formula; symmetry; system; functional; remark; result; measured
Cu3GaV4O14; P1; -; r²SCAN+U; -; "average Bader charge of Cu 1.19 e; average Bader charge of Ga 2.05 e; average Bader charge of V 2.31 e; average Bader charge of O -1.06 e"; -
Y16Cu2P8S7; P-3m1; -; r²SCAN; -; "ρ 4.66 g/cc; energy relative to the most stable decomposition products 15 meV/atom; energy of cohesion 5.62 eV/atom; density of states at the Fermi energy 0.32 per eV per atom"; -
Tb7NiI12; R-3; -; r²SCAN+rVV10; 4f levels left out; "energy above hull (E_hull) 0.0 meV/atom; ρ 6.24 g/cc; net magnetic moment excluding 4f moments 0.00 μB per formula unit"; -
In6IrO12; R-3; -; r²SCAN; -; net spin moment 0.00 μB per atom; -
Fe7Co2; P-3m1; -; r²SCAN+rVV10; -; net spin moment 2.44 μB per atom; -
ordered Ga0.75Al0.25P0.25As0.75; Pmm2; -; TASK; -; computed energy band gap 2.04 eV; -
CaRh2Si2; I4/mmm; (001) surface plane; r²SCAN; -; work function 2.42 eV; -
1T-TiS2; -; -; r²SCAN+rVV10; -; "cell parameter a 3.410 Å; c 5.743 Å"; a = 3.407, c = 5.695 Å (1T, CdI2-type)
KUVCl6; P-31c; -; r²SCAN+U+rVV10; -; "V_zz(K) -0.27 ×10²¹ V/m²; electric field gradient asymmetry η at the potassium nucleus 0.00; magnitude of e²qQ/h at the K site 0.389 MHz; highest K NQR frequency 0.194 MHz; V_zz(V) -0.25 ×10²¹ V/m²; electric field gradient asymmetry η at the vanadium nucleus 0.00"; -
Ba2Pd6CuP; R-3m; -; r²SCAN; -; "reflectivity (450 nm) 53 %; reflectivity (550 nm) 47 %; reflectivity (633 nm) 46 %; reflectivity (650 nm) 47 %"; -
fluorite-type CoSi2; Fm-3m; spin-orbit: if heavy; r²SCAN; -; "r2SCAN logarithmically averaged phonon energy ħω_log, with the spin-orbit coupling correction if any 27.4 meV; r2SCAN London penetration depth λ_L in the clean limit, including any SOC correction 36 nm; clean-limit coherence length (r2SCAN, with any SOC correction) 1999 nm; r2SCAN λ⟨ω²⟩ with spin-orbit correction where applied 438 meV²"; -
Rb2RaTa2O7; I4/mmm; -; r²SCAN shifted to the HSE06 gap; -; "zero-frequency electronic refractive index 1.98; high-frequency relative permittivity 3.94; refractive index at a wavelength of 589 nm 2.03; zero-frequency electronic birefringence Δn(0) 0.038; birefringence at a wavelength of 589 nm 0.036; Abbe value 31"; -
Sc4CoGa12; Im-3m; -; r²SCAN; -; "shear modulus 57.6 GPa; modulus of elasticity 144 GPa; Poisson's ratio ν 0.25; ρ 6.39 g/cc; K 96.0 GPa; universal elastic anisotropy (A_U) 0.03"; -
Pa(SO4)2Br; P-3m1; -; r²SCAN; -; atomic volume 15.3 A^3/atom; -
P6/mmm YSi2(10-10) on I-42d CdSnP2(100); -; -; r²SCAN+rVV10; -; "closest atomic contact across the interface 2.31 Å; interfacial dipole shift 0.13 eV"; -
SrCa2Ag2Al7; R-3m; -; r²SCAN; -; "strontium 4d density of states at the Fermi energy per eV per strontium atom 0.41; calcium 3d density of states at the Fermi energy per eV per calcium atom 0.44; silver 4d density of states at the Fermi energy per eV per silver atom 0.045; aluminum 3p density of states at the Fermi energy per eV per aluminum atom 0.34"; -
C3H8N2O; P21/c; -; r²SCAN+rVV10; -; "distance between the nearest hydrogen and nitrogen atoms 1.01 Å; distance between the nearest carbon and hydrogen atoms 1.09 Å; distance between the nearest carbon and oxygen atoms 1.26 Å"; -
LaScO2S; P4mm; -; GGA-PBEsol; -; "lowest q = 0 optical phonon frequency ν_opt (minus sign if imaginary) 176.0 cm-1; average ε_∞ 5.159; mean κ_lat (T = 300 K) 16.26 W/m·K; lattice thermal conductivity perpendicular to the c axis at 300 K 18.82 W/m·K; orientation-averaged phonon thermal conductivity at 300 K for isotopically pure material 16.30 W/m·K; mean long-wavelength refractive index 2.271"; -
SrYF5; C2/c; Ti_Y defect, 1 out of 4; r²SCAN+rVV10; -; "net spin magnetic moment per cell 1 μB; largest local magnetic moment (spin contribution) 0.821 μB"; -
Cs3RhCl6; C2/m; -; r²SCAN+rVV10; -; "energy above hull (E_hull) 37 meV/atom; energy of cohesion 3.40 eV/atom; ρ 3.62 g/cc"; -
Y2Rh3Al9; Cmcm; -; r²SCAN; -; E_form -0.89 eV/atom; -
MnThBr6; P-31m; -; HSE06; -; computed energy band gap 3.90 eV; -
NiSiSe3; C2/m; -; r²SCAN+rVV10 shifted to the HSE06 gap; -; "zero-frequency electronic refractive index 2.67; high-frequency relative permittivity 7.15; refractive index at a wavelength of 589 nm 2.92; zero-frequency electronic birefringence Δn(0) 0.402; birefringence at a wavelength of 589 nm 0.483; direct optical absorption onset E_onset at 1 μm⁻¹ 2.50 eV"; -
In3GaP4; P-43m; -; HSE06; -; "high-frequency relative permittivity 9.16; index of refraction 3.03; birefringence Δn 0.000; sub-gap reflectivity R 0.253; electronic polarisability 33.9 Å³ per formula unit"; -
amorphous Al2SiO5; -; interstitial Ag, mean over sites; HSE06; "this method failed its lab check; a learned potential made the glass; HSE06 spreads holes too much in silica"; effective electron–electron correlation energy U (charge state 0) -0.31 eV; -
CaGa3CmO7; P2_1; -; r²SCAN; -; atomic volume 13.6 A^3/atom; -
trigonal Se; P3121; -; r²SCAN and r²SCAN+rVV10; -; "max. EO coefficient r_ij 11.3 pm/V; max. electro-optic FOM (n³r) 301 pm/V; highest n³r normalized by the relative permittivity in the field direction 30.3 pm/V"; -
YPtSb; F-43m; V_Y^0 defect, μ_Y at the Y-rich limit; r²SCAN; -; defect formation energy without geometry optimisation 4.68 eV; -
Ca2MnSe3; Pnma; -; r²SCAN shifted to the HSE06 gap; -; "computed optical absorption onset relative to E_g 0.36 eV; direct optical absorption onset E_onset at 10 μm⁻¹ 3.47 eV; direct optical absorption coefficient α at λ = 589 nm 0.00 per μm; maximum theoretical PV efficiency for a 0.5-micrometer-thick absorber (direct absorption only) 3.4 %"; -
ErAu2; I4/mmm; -; r²SCAN; -; "unscreened intraband plasma energy 5.14 eV; smallest principal Drude plasma energy ħω_p 5.08 eV; lowest plasmon energy ħω_pl 11.23 eV; total solar absorptance of an opaque surface 47 %; daylight transmission at 10 nm thickness 24 %; width of the photon-energy range with hyperbolic dispersion 0.00 eV"; -
Nd2O2(CN2); P-3m1; -; HSE06; 4f levels left out; computed direct band gap 4.97 eV; -
SrEuCu2S2F2; P4mm; -; r²SCAN; -; net spin moment 0.88 μB per atom; -